Calculated properties

Na2MgIrO4 in P2/m by r2SCAN → nearest neighbours (Ir–O) 2.02 Å, nearest neighbours (Mg–O) 2.10 Å, nearest neighbours (Na–O) 2.32 Å
Ca2CuGa3 in Cm, #8 by r2SCAN → unscreened plasma energy of free electrons 4.08 eV, least unscreened plasma energy over polarisations 3.29 eV, lowest plasmon 12.98 eV, sunlight absorbed by an opaque piece 43 %, daylight through a 10 nm film 19 %, width of hyperbolic range 0.00 eV
Na2PtS2 in Immm, #71 by WC (remark: doubtful: it includes the strain energy of another functional's geometry) → formation energy -0.88 eV per atom
NbPt5Cu in P4/mmm, #123 by r2SCAN → states at the Fermi level per eV per atom of its element (Nb 4d) 0.32, states at the Fermi level per eV per atom of its element (Pt 5d) 0.95, states at the Fermi level per eV per atom of its element (Cu 3d) 0.64
Sr2SnSe5 in P2_12_12, #18 by optB88-vdW → volume 27.4 Å³ per atom; vs lab value: volume 26.77 Å³/atom (293 K, diffraction)
Ba2ZnBi2 in Ibam, #72, H_{i}, growth conditions most conducive to defect formation by r²SCAN+rVV10 with HSE06 band edges (remark: further charges may be stable) → formation energy with Fermi level in mid gap 1.13 eV
La3NiIr2Zn3 in P-62m by r2SCAN → plasma frequency 3.46 eV, rms Fermi velocity 3.96 ×10⁵ m/s, resistivity times mean free path 17.9 ×10⁻¹⁶ Ω m², lowest plasma frequency 3.25 eV, highest plasma frequency 3.84 eV, resistivity times mean free path along best axis 13.5 ×10⁻¹⁶ Ω m²
tetragonal dititanium nitride (110) on top of monoclinic Ni3Sn4(20-1) by r²SCAN+rVV10 → work of separation 3.72 J/m², shortest distance across 2.38 Å, contact potential -1.02 eV
SrWO4 (110) in P2_1/c, #14 by r²SCAN+rVV10 → surface ionization energy 7.54 eV
MgZr2Au in P4mm, #99 by r2SCAN → reflectance (450 nm) 58 %, reflectance (550 nm) 61 %, reflectance (633 nm) 63 %, reflectance (650 nm) 63 %
beta-Si3N4 in P6_3/m, #176, P_{Si}–Si_{N} pair by PBE0 (remark: P_Si–Si_N(+2) can rearrange into a lower defect; the host may rearrange around P_Si–Si_N(+2); P_Si–Si_N(0) can rearrange into a lower defect; P_Si–Si_N can rearrange into a lower defect) → transition level above valence band (+2/0) 2.39 eV
ZnCr2Te4 in Fd-3m, #227 by r²SCAN+rVV10 → plasma frequency 0.28 eV, rms Fermi velocity 2.24 ×10⁵ m/s, spin polarisation of current -48 %
amorphous indium silicon tin oxide (In0.84Si0.1Sn0.06O1.58) by r²SCAN+rVV10 (remark: a learned potential made the glass) → density 6.43 g/cm³
Li2PdO2 in Immm, #71, Pd_{Li}, growth conditions most conducive to defect formation by r²SCAN with HSE06 band edges → formation energy with Fermi level in mid gap 1.54 eV
Fr3MnO4 in Imm2 by r²SCAN+U+rVV10 → Curie Weiss temperature -1.4 K
RbCdPuTe3 in Cmcm, #63 by r²SCAN+rVV10 → volume 36.0 Å³ per atom
Mg3TiPd2 in Fd-3m, #227 by r2SCAN → plasma frequency 2.63 eV, rms Fermi velocity 2.90 ×10⁵ m/s, resistivity times mean free path 23.3 ×10⁻¹⁶ Ω m²
melt-quenched amorphous Nb28.57O71.43 (at.%), H_{O}, ⟨…⟩ over sites by HSE06 (remark: this method failed its lab check; a learned potential made the glass) → transition level above valence band (+1/0) 3.88 eV, transition level below conduction band (+1/0) 0.43 eV, transition level above valence band (0/-1) 3.85 eV, transition level below conduction band (0/-1) 0.46 eV
alpha-Ti in P6_3/mmc, #194, -2% [0001] uniaxial strain by LDA → volume 16.0 Å³ per atom; vs lab value: unstrained Ti (P63/mmc): volume 17.66 Å³/atom (diffraction)
AgHgBr3 in Cmc2_1, #36 by r²SCAN+rVV10 shifted to the HSE06 gap → refractive index at long wavelengths 2.12, electronic permittivity 4.48, refractive index at 589 nm 2.23, birefringence at long wavelengths 0.123, birefringence at 589 nm 0.126, onset of direct absorption at 1 per μm 2.60 eV
Ta5VCN2 in P3m1 by r2SCAN → density 14.07 g/cm³, mean distance to the nearest neighbour 2.144 Å, lattice constant a 3.068 Å, lattice constant c 14.42 Å, mean distance from the V site to its 3 nearest neighbours 2.055 Å
Ti3SiC2 in P63/mmc by revPBE → isotropic shear modulus 135 GPa, isotropic Young's modulus 324 GPa, isotropic Poisson's ratio 0.196, elastic constant C11 352 GPa, elastic constant C12 86.0 GPa, elastic constant C13 95.6 GPa; vs lab value: shear modulus 138 GPa (speed of sound), Young's modulus 339 GPa, Poisson's ratio 0.2
AlAsO4 in I-4, #82 by r2SCAN → electron Frohlich coupling 1.92, electron polaron binding 155 meV, electron polaron mass 0.81 m_e, mean longitudinal polar phonon 79 meV
K2P3 in Fmmm, #69 by r²SCAN+rVV10 → bulk over shear modulus 1.86, longitudinal sound speed 4.22 km/s, transverse sound speed 2.36 km/s, mean sound speed 2.63 km/s, Debye temperature 258 K, minimum lattice thermal conductivity 0.54 W/(m K)